First-principles data

We ran r2SCAN+rVV10 on Ge<sub>2</sub>Na<sub>3</sub>Te<sub>6</sub>U in C2/m and found that its distance to the next valence band of its spin is 0.00 eV.
We ran r2SCAN+rVV10 on BaO<sub>2</sub>Rb<sub>2</sub> in P2<sub>1</sub>/c and found that its elastic constant (C46) is -0.3 GPa.
When ordered Sn<sub>0.25</sub>Si<sub>0.75</sub>O<sub>2</sub> in Immm is calculated with DFT (r2SCAN), the hole mass (harmonic mean over directions) is 1.351 m_e.
We ran r2SCAN+rVV10 on R-3m Sb(0001) on P63/mmc Mo2GaC(0001) and found that its work of separation is 2.25 J/m², its shortest distance across is 2.67 Å and its contact potential is -0.73 eV.
When Ba2RhGa2 in C2/m is calculated with DFT (r2SCAN), the field gradient Vzz (Rh) is -4.96 ×10²¹ V/m² and the field gradient's asymmetry (Rh) is 0.09.
When MgYSn2 in I4/mmm is calculated with PET-OMat-S (machine-learned potential), the lowest optical phonon at the zone centre (negative if imaginary) is 87.05 cm⁻¹.
When holes in Y4Al2O9 in P21/c is calculated with HSE06 + SOC (remark: The holes are so heavy that they may hop rather than move in bands, which the calculation assumes), the Seebeck coefficient at 600 K (doping 1e+18 per cm³) is 828 μV/K, the Seebeck coefficient at 600 K (doping 1e+19 per cm³) is 630 μV/K, the Seebeck coefficient at 600 K (doping 1e+20 per cm³) is 431 μV/K and the Seebeck coefficient at 600 K (doping 1e+21 per cm³) is 233 μV/K.
We ran DFT (r2SCAN) on C<sub>13</sub>H<sub>12</sub>MnN<sub>8</sub> in P-1 and found that its mean spins with what they induce (Mn) is 4.95 μB.
We ran r2SCAN with HSE06 band edges on N on O's site in delafossite CuScO2 in R-3m (in the growth that favours it most) (remark: further charges may be stable) and found that its formation energy with Fermi level at valence band top (charge 0) is 4.25 eV and its formation energy with Fermi level at valence band top (charge -1) is 4.99 eV.
When Ga<sub>2</sub>Sr<sub>3</sub>Zn<sub>4</sub> in C2/m is calculated with DFT (r2SCAN), the bulk modulus is 43 GPa.
When BrClO<sub>2</sub>Sr<sub>2</sub>Zn in I4mm is calculated with DFT (r2SCAN), the energy above hull is 15 meV/atom, the cohesive energy is 4.38 eV/atom and the density is 4.80 g/cm³.
When cubic HfO<sub>2</sub>(110) deposited on SiSe<sub>2</sub>(010) is calculated with r2SCAN+rVV10 with HSE06 band edges, the valence offset (film less substrate) is 0.33 eV and the conduction offset (film less substrate) is 3.10 eV.
We ran GW (G0W0 from r2SCAN) on pyrargyrite (silver thioantimonite) and found that its theoretical band gap is 1.73 eV. As measured, Ag3SbS3 (R3c) has a band gap of 1.84 eV (pyrargyrite, powder, diffuse reflectance spectroscopy).
We ran r2SCAN+rVV10 on Pnma Mg2SiO4(101) on Fd-3m Ge(100) and found that its work of separation is 1.17 J/m², its shortest distance across is 1.86 Å and its interface dipole is -1.48 eV.
When 6H SiC(10-10) deposited on AlGaN<sub>2</sub>(010) [wurtzite (10-10)] is calculated with r2SCAN+rVV10 with HSE06 band edges, the valence offset (film less substrate) is 1.23 eV and the conduction offset (film less substrate) is -0.242 eV.
We ran WC on Au substituting for Pd in L12 FePd3 in Pm-3m (1 in 24) (remark: doubtful) and found that its net spin moment of the cell is 32.99 μB.
When LaSi<sub>5</sub> in C2/m is calculated with DFT (r2SCAN), the states at the Fermi level is 0.098 per eV per atom.
We ran r2SCAN+rVV10 on Fddd Sc2Te3(001) on Pbam PbZrO3(100) and found that its work of separation is 0.54 J/m², its shortest distance across is 1.95 Å and its interface dipole is 0.53 eV.
We ran DFT (r2SCAN) on TaVRu2 in P4/mmm and found that its formation energy is -0.33 eV/atom.
We ran DFT (PBEsol) on F<sub>8</sub>InLi<sub>5</sub> in I-4m2 and found that its volume is 9.5 Å³/atom.
We ran r2SCAN+rVV10 with HSE06 band edges on Cd vacancy in CdInPS in R3m and found that its unpaired electrons (charge -1) is 1 and its unpaired electrons (charge -2) is 0.00.
When Cu3In3SiSe8 in P-4 is calculated with r2SCAN+rVV10, the bulk over shear modulus is 2.37, the longitudinal sound speed is 3.93 km/s, the transverse sound speed is 2.04 km/s, the mean sound speed is 2.28 km/s, the Debye temperature is 235 K and the minimum lattice thermal conductivity is 0.53 W/(m K).
When double perovskite neodymium magnesium titanate is calculated with DFT (r2SCAN), the mean electron effective mass is 3.40 m_e.
When the (001) surface of AsSeTi in Immm (Se termination above Ti) is calculated with DFT (r2SCAN), the outer atoms move out from slab middle (Se) is -0.42 Å.
When CNNbTa in R3m is calculated with PET-OMAD-S (machine-learned potential), the formation energy is -0.98 eV/atom.
When Br<sub>2</sub>CdCl<sub>2</sub>Fr<sub>2</sub> in I4/mmm is calculated with r2SCAN+rVV10, the energy above hull is 0.0 meV/atom, the density is 5.20 g/cm³ and the formation energy with spin-orbit coupling is -1.806 eV/atom.
We ran hybrid DFT (HSE06) on In3Al2Sb3As2 in Cm (-1% biaxial strain in the (001) plane) and found that its longest distance from In to its first shell of neighbours is 2.813 Å and its strain normal to the (001) plane is 0.825 %.
We ran r2SCAN+U on CF<sub>5</sub>FeO<sub>3</sub>Sr<sub>2</sub> in P2<sub>1</sub>/c and found that its energy above hull is 0.0 meV/atom and its density is 3.98 g/cm³.
When electrons in the conduction band of potassium orthonitrate in Pnma is calculated with r2SCAN + SOC, the Seebeck coefficient at 300 K (doping 1e+18 per cm³) is -422 μV/K, the Seebeck coefficient at 300 K (doping 1e+19 per cm³) is -230 μV/K and the Seebeck coefficient at 300 K (doping 1e+20 per cm³) is -78 μV/K.
We ran DFT (r2SCAN) on Mn2TiS4 in C2/m and found that its energy above hull is 64 meV/atom, its cohesive energy is 4.50 eV/atom and its density is 3.77 g/cm³.
We ran DFT (r2SCAN) on NdYBI8 in C2 and found that its volume is 49.5 Å³/atom.
When SrLaMgTaO6 in Pc is calculated with r2SCAN shifted to the HSE06 gap, the onset of direct absorption at 1 per μm is 5.96 eV, the theoretical onset above band gap is 0.13 eV, the onset of direct absorption at 10 per μm is 6.15 eV, the direct absorption at 589 nm is 0.00 per μm and the efficiency of an ideal solar cell 0.5 μm thick by direct absorption is 0.0 %.